When V2O5 (Pmmn) is measured, the volume is 12.80 Å³/atom (292 K, diffraction). When V2O5 (Cmm2) is calculated with r²SCAN+U+rVV10, the volume is 12.2 Å³ per atom.
We ran r²SCAN+U+rVV10 on WCsCl6 (C2/c) and found that its elastic constant (C11) is 30.0 GPa, its elastic constant (C12) is 8.6 GPa, its elastic constant (C13) is 8.9 GPa, its elastic constant (C22) is 23.2 GPa, its elastic constant (C23) is 9.3 GPa and its elastic constant (C33) is 26.5 GPa.
We ran r²SCAN on Ru19La5P12 (P-62m) and found that its shear modulus is 90.8 GPa, its Young's modulus is 238 GPa, its Poisson ratio is 0.31, its density is 8.92 g/cm³, its hydrostatic bulk modulus is 206 GPa and its universal anisotropy index is 0.28.
When NpSc2Na3Se6 (C2/m) is calculated with r²SCAN, the electron mass (along b) is 0.63 m_e, the electron mass (at 2° from the normal to the bc plane) is 0.75 m_e and the electron mass (at 2° from c) is 1.2 m_e.
When AlV2Nb (P4/mmm) is calculated with HSE, the calculated band gap is 0.00 eV.
We ran GGA-PBEsol on VZnAgO4 (I-4) ((100) biaxial strain, ε = -0.8%) (remark: without LO-TO splitting) and found that its top optical phonon is 829 cm⁻¹.
When Y3GaAlN5 (R3m) is calculated with GGA-PBEsol (remark: without LO-TO splitting), the top optical phonon is 753 cm⁻¹.
When a neutral silicon monovacancy (V_Si) in Ge7Si25 (P1) (1a site (0.5, 0.5, 0.25), Si-rich conditions) is calculated with r²SCAN (remark: ends as Ge on Si's site beside a vacancy of Ge), the unrelaxed formation energy is 4.03 eV and the change of net moment is 0.0 μB.
We ran TM on MgCdZn2O4 (I-42m) (remark: doubtful: it includes the strain energy of another functional's geometry) and found that its energy of formation is -1.62 eV per atom.
We ran r²SCAN on HfCaNa2Se4 (P2/m) and found that its mean electron mass is 0.58 electron masses.
We ran GGA-PBEsol on Na2RbCsS2 (P4mm) and found that its volume is 28.4 Å³ per atom.
When PtSe2 on MgPSe3 is calculated with r²SCAN+rVV10 with HSE06 band edges, the electron barrier from the lower sheet into the upper is -0.507 eV.
We ran WC on LiNi2Co (P4/mmm) and found that its energy of formation is 0.05 eV per atom.
We ran r²SCAN+U on RhFeSbO6 (P-31c) and found that its elastic constant (C11) is 347 GPa, its elastic constant (C12) is 168 GPa, its elastic constant (C13) is 131 GPa, its elastic constant (C33) is 221 GPa, its elastic constant (C44) is 97.2 GPa and its elastic constant (C15) is -12.6 GPa.
We ran r²SCAN+DMFT at 600 K with a fixed double counting on Bi2RhCo (P-3m1) (double counting: fixed, bands: r2scan, kelvin: 600) and found that its magnetic ions' share of the states at the poorer edge of the gap by DMFT, taken as 0 if there is no gap or a wide band sets it is 0.00 %.
We ran r²SCAN+rVV10 on SnHgK2I4 (C2/m) and found that its calculated band gap is 2.21 eV.
We ran r²SCAN on GaZnNiCo (F-43m) and found that its energy of formation is -0.24 eV per atom.
We ran r²SCAN on CrHf2B6 (P6/mmm) and found that its shear modulus is 227 GPa, its Young's modulus is 518 GPa, its Poisson ratio is 0.14, its density is 9.37 g/cm³, its hydrostatic bulk modulus is 238 GPa and its universal anisotropy index is 0.13.
We ran r²SCAN on a (1 1 4)-oriented Ga5Pd2Sc5 surface (Immm) and found that its surface energy is 1.37 J/m².
We ran SevenNet-l3i5 (machine-learned potential) on AlGa4N2As3 (R3m) and found that its volume is 18.2 Å³ per atom.
When CoCaTeO6 (C2) is calculated with r²SCAN+U, the rms displacement at 298 K (Ca, a) is 0.087 Å, the rms displacement at 298 K (Ca, b) is 0.087 Å, the rms displacement at 298 K (Ca, c) is 0.074 Å, the rms displacement at 298 K (Co, a) is 0.056 Å, the rms displacement at 298 K (Co, b) is 0.057 Å and the rms displacement at 298 K (Co, c) is 0.071 Å.
We ran r²SCAN+rVV10 on MoPt3TeSe7 (P3m1) (at 1 GPa) and found that its lattice constant a is 3.692 Å, its lattice constant c is 21.82 Å, its density is 8.778 g/cm³, its mean distance to the nearest neighbour is 2.541 Å and its mean distance from the Mo site to its 6 nearest neighbours is 2.597 Å.
When Co2Nb2BaAs4 (Imma) is calculated with r²SCAN, the volume is 20.8 Å³ per atom.
When ordered Sr0.5Ca0.5Au2 (P6/mmm) is calculated with r²SCAN (remark: metallic, and in good metals electrons carry most of the heat), the bulk over shear modulus is 3.68, the longitudinal sound speed is 2.87 km/s, the transverse sound speed is 1.28 km/s, the mean sound speed is 1.45 km/s, the Debye temperature is 149 K and the minimum lattice thermal conductivity is 0.36 W/(m K).